First-principles data

ZnLi2H4 in Pnma; r2SCAN; conduction-band effective mass 0.45 mₑ
β-gold monoselenide; r2SCAN+rVV10; volume-normalised absorption cross-section of a small spherical particle in water over 400–700 nm 15 μm²/μm³; volume-normalised absorption cross-section of a small spherical particle in water over 700–1350 nm 1.6 μm²/μm³
VOSe in P3m1; r2SCAN+rVV10; interband imaginary permittivity ε″ at 0.5 eV 36; interband imaginary permittivity ε″ at 0.75 eV 30; interband imaginary permittivity ε″ at 1 eV 13; interband imaginary permittivity ε″ at 1.25 eV 20; interband imaginary permittivity ε″ at 1.5 eV 9.7; interband imaginary permittivity ε″ at 2 eV 7.6
CdMoN2 in P63mc; PET-OMat-S (machine-learned potential) (remark: without LO-TO splitting); highest phonon wavenumber at q = 0 (without LO–TO splitting) 673 cm-1
IrSbTe in P2_13; r2SCAN; computed bandgap 0.9 eV
inverse spinel magnesium gallate in P4_122; r2SCAN; avg. on-site spring constant k of Mg 212 N/m; avg. on-site spring constant k of Ga 312 N/m; avg. on-site spring constant k of O 243 N/m
Ce2Pt2In in P4/mbm, (201) surface, ending in half a plane of In over Ce; r2SCAN; outward relaxation of surface In atoms relative to the slab center -0.26 Å
Ni3Cu2S4 in R3m; r2SCAN+rVV10; volume 14 Å^3/atom
Rh3IrMo8Nb4 in Cm, -1.5% biaxial strain in the (001) plane; PBEsol; volume 15 Å^3/atom
MnFe2Si in P4/mmm; r2SCAN; net magnetization 1.81 T; DOS spin polarization at E_F -25 %; vs lab value: MnFe2Si (Fm-3m): saturation moment per atom 0.625 μB (isothermal magnetization at 100 K)
AlInN2 in Pmc2_1, nitrogen-on-aluminum antisite defect, in equilibrium with the phases into which the crystal would decompose; r2SCAN with HSE06 band edges; defect formation enthalpy with the Fermi energy at midgap 6.13 eV
Sr6AsN in C2/m, -3% uniaxial strain along [100]; LDA; min. optical phonon freq. at Γ (imag. as negative) 52.17 cm-1
Au2HgF8 in P4/mcc; r2SCAN; vibrational Helmholtz energy A_vib at 50 K 47 meV/atom; vibrational Helmholtz energy A_vib at 100 K 43 meV/atom; vibrational Helmholtz energy A_vib at 200 K 25 meV/atom; vibrational Helmholtz energy A_vib at 298 K -1 meV/atom; vibrational Helmholtz energy A_vib at 600 K -122 meV/atom; vibrational Helmholtz energy A_vib at 1000 K -339 meV/atom
yttrium chromite in Pnma; Meep, on r2SCAN+U with the gap of HSE06; wire-grid PER at 193 nm 20.7 dB; WGP transmission T (λ = 193 nm) 28 %
N2S3O in Cc; r2SCAN+rVV10; m_e* at 10° from c 7.2 mₑ; b-axis electron effective mass 14 mₑ; electron eff. mass (10° off the (100) normal) 21 mₑ
InMg2SbO6 in R3; HSE06; ε_∞ 3.57; refractive index 1.89; Δn 0.008; reflectance R (hν < E_g) 0.095; electronic polarizability 12.4 Å³ per formula unit
UPm2Sr3P6 in C2/m; r2SCAN+rVV10; DOS effective mass m_d* of the conduction band 8.3 mₑ; effective conduction band density of states (300 K) 6e+20 cm^-3; energy separation between the two lowest conduction bands 0.10 eV; hole eff. mass 1.2 mₑ; hole DOS effective mass 3.3 mₑ; valence band effective density of states N_v at room temperature 1.5e+20 cm^-3
LiSrBi in Pnma; HSE06; computed minimum direct energy gap 1.05 eV; computed band gap including spin-orbit coupling 0.48 eV; computed minimum direct band gap with spin-orbit coupling 0.49 eV
La2Rh4CuSn3 in P-4m2; r2SCAN; formation energy -0.7 eV/atom
Cu2SnS3 in Cc, at 3 GPa; r2SCAN; volume 19 Å^3/atom; vs lab value: Cu2SnS3 (Cc) at ambient pressure: volume 20.06 Å³/atom (293 K, diffraction)
Mn6O11F in Cm; r2SCAN+U; formation energy -1.9 eV/atom
copper aluminum ditelluride in I-42d, -3% biaxial strain in the (100) plane; r2SCAN; min. optical phonon freq. at Γ (imag. as negative) 56.88 cm-1
calcium oxide in Cmcm; r2SCAN; min. optical phonon freq. at Γ (imag. as negative) 77.87 cm-1; mean clamped-ion dielectric constant 3.386; n_avg (long-wavelength limit, mean over directions) 1.840; vs lab value: CaO (Fm-3m): electronic permittivity 3.28 (square of refractive index, labelled sodium D line); CaO (cubic, Fm-3m): refractive index 1.837 (293 K)
SnCdPAs in R3m; PET-OMAD-S (machine-learned potential); volume 27 Å^3/atom
SnIr2La2 in Immm; r2SCAN; shortest Ir–Ir bond length 2.58 Å; nearest-neighbour Ir–Sn distance 2.80 Å; nearest-neighbour La–Ir distance 3.11 Å
IrRh5Zr6 in Immm; r2SCAN; volume 18 Å^3/atom
Eu3GaO6 in Cmc21; r2SCAN; DOS effective mass m_d* of the conduction band 23 mₑ; effective conduction band density of states (300 K) 2.7e+21 cm^-3; energy offset of the next same-spin conduction band 0.00 eV; energy distance to the bottom of the conduction band of opposite spin 3.34 eV; hole eff. mass 4.8 mₑ; hole DOS effective mass 3.0 mₑ
La5Ge3 in I4/mcm; r2SCAN; magnetic moment per atom 0.0 μ_B/atom
Zn5Ir2Ca in Immm, 193Ir nuclear gamma resonance (NGR) spectrum; r2SCAN; Ir Mössbauer shift δ (w.r.t. Ir metal) 0.83 mm/s
Zn4Mg2S5Te in P3, indium dopant on a magnesium site (4-fold site), 1 in 6; r2SCAN+rVV10; total spin magnetic moment of the cell 1 Bohr magnetons; largest local magnetic moment (spin contribution) 0.252 Bohr magnetons
WHfSrO6 in P-31c; r2SCAN; in-plane (ab) hole effective mass 3.8 mₑ; hole effective mass along the c axis 3.1 mₑ
ZrHfB2 in P4/mmm; r2SCAN; D(E) averaged from about 0.2 eV below to about 0.2 eV above E_F 0.532 states/eV per atom; average electron speed at the Fermi level 6.938 10⁵ m/s